Calculated properties

With r2SCAN, we obtain for a (010)-oriented surface of B2 La5 N6 in C2/m (B2 La5 N6-terminated, with B2 La5 N6 beneath) an outer atoms move out from slab middle (B) of 0.13 Å.
With PBEsol, we obtain for Al2 Ca2 Se5 in Ima2 (remark: doubtful) a mean electronic relative permittivity of 7.097 and a long-wavelength refractive index (mean over directions) of 2.664.
With DD-r2SCANH with spin-orbit coupling, we obtain for Ge1 O5 Sr1 Zr1 in C2/c a computed band gap of 6.91 eV.
Calculations on LaCuZn3 in Cmcm with r2SCAN yield a reflectance (450 nm) of 61 %, a reflectance (550 nm) of 61 %, a reflectance (633 nm) of 65 % and a reflectance (650 nm) of 65 %.
Calculations on Ag1 Al2 Ba1 in R-3m with r2SCAN yield a states at the Fermi level per eV per atom of its element (Ba 5d) of 0.66, a states at the Fermi level per eV per atom of its element (Ag 4d) of 0.049 and a states at the Fermi level per eV per atom of its element (Al 3p) of 0.38.
With r2SCAN+rVV10, we obtain for At1 Te4 V1 in P-1 an electrons per atom (filled shells, At 6p) of 5.3 and a band centre from the valence band top (filled shells, At 6p) of -1.70 eV.
Calculations on Cr2 Fe3 Mg1 O24 P6 V1 in P1 with r2SCAN+U yield an effective density of valence states at 300 K of 5.7e+20 per cm³, a distance to the next valence band of its spin of 0.47 eV and a distance to the valence top of the other spin of 0.10 eV.
With r2SCAN, we obtain for As2 Cu2 Hf2 Pb1 Si1 in P-4m2 a computed band gap of 0.00 eV.
With r2SCAN, we obtain for O7 Sb3 in Imma a computed band gap of 0.00 eV.
Calculations on Ba1 I1 O6 Rb1 Sr1 in R3 with PBEsol yield a computed band gap of 2.33 eV.
Calculations on ordered ScPtGe0.5Si1.5 in Cm with r2SCAN yield a mean interband ε2 from 800 to 2500 nm of 28.
Calculations on C8H7EuO9S in P-1 with HSE06 yield a computed band gap of 2.68 eV.
Calculations on Al1 Se3 Y1 in Ama2 with r2SCAN+rVV10 (remark: elastically unstable) yield a density of 4.06 g/cm³.
Calculations on 4H-SnS2 in P63mc with r2SCAN+rVV10 shifted to the HSE06 gap yield a refractive index at 589 nm (across c) of 2.86 and a refractive index at 589 nm (along c) of 2.76. Experimentally, SnS2 (P-3m1) has a refractive index of 2.85 (in the basal plane) and a refractive index of 2.16 (along c).
Calculations on O12 Y4 Zr3 in P1 with HSE06 yield an electronic permittivity of 4.01, a refractive index of 2.00, a birefringence of 0.040, a reflectance below the gap of 0.112 and an electronic polarisability of 29.8 Å³ per formula unit.
With HSE06, we obtain for a (10-14)-oriented surface of calcite-type InBO3 (O-terminated, with InBO beneath, from the bulk band edges) a surface electron affinity of 3.76 eV.
With MACE-MPA-0 (machine-learned potential), we obtain for ordered Li4Sr0.5Ca0.5Bi2 in P2/m a transverse speed of sound in a polycrystal of 2.102 km/s and an elastic Debye temperature of 239.7 K.
With r2SCAN, we obtain for Co2 Fe5 in I4/mmm a resistivity times mean free path along worst axis of 13.4 ×10⁻¹⁶ Ω m² and a spin polarisation of current of 77 %.
With r2SCAN shifted to the HSE06 gap, we obtain for CaAg2MgCl6 in R3 a refractive index at long wavelengths of 1.79, an electronic permittivity of 3.21, a refractive index at 589 nm of 1.82, a birefringence at long wavelengths of 0.025, a birefringence at 589 nm of 0.027 and a Abbe number of 40.
With r2SCAN with HSE06 band edges, we obtain for the point defect Ga_{Ti} in rutile (TiO2) a unpaired electrons (charge +1) of 0.00, a unpaired electrons (charge 0) of 1 and a unpaired electrons (charge -1) of 0.00.
Calculations on ordered ZrAs0.25P0.75 in P-6m2 with r2SCAN yield a density of 5.79 g/cm³, an energy above competing phases of 1 meV/atom, a cohesive energy of 6.00 eV/atom and a states at Fermi level of 0.29 per eV per atom.
With r2SCAN, we obtain for Rh3 Sc1 Zn2 in P-3m1 a reflectance (450 nm) of 48 %, a reflectance (550 nm) of 48 %, a reflectance (633 nm) of 56 % and a reflectance (650 nm) of 56 %.
With r2SCAN+U+rVV10, we obtain for Cl6 Co1 Rb1 Rh1 in C2 an electrons per atom (filled shells, Rb 4p) of 6.0, a band centre from the valence band top (filled shells, Rb 4p) of -9.54 eV, an electrons per atom (filled shells, Co 3d) of 7.2, a band centre from the valence band top (filled shells, Co 3d) of -3.30 eV, an electrons per atom (filled shells, Rh 4d) of 7.6 and a band centre from the valence band top (filled shells, Rh 4d) of -2.02 eV.
Calculations on Al2 O3 in R-3 with PBEsol (remark: without LO-TO splitting) yield a highest zone-center phonon of 725 cm-1. Measurements on Al2 O3 (corundum, R-3c) find a highest zone-centre phonon of 751 cm⁻¹ (ceramic, Raman backscattering).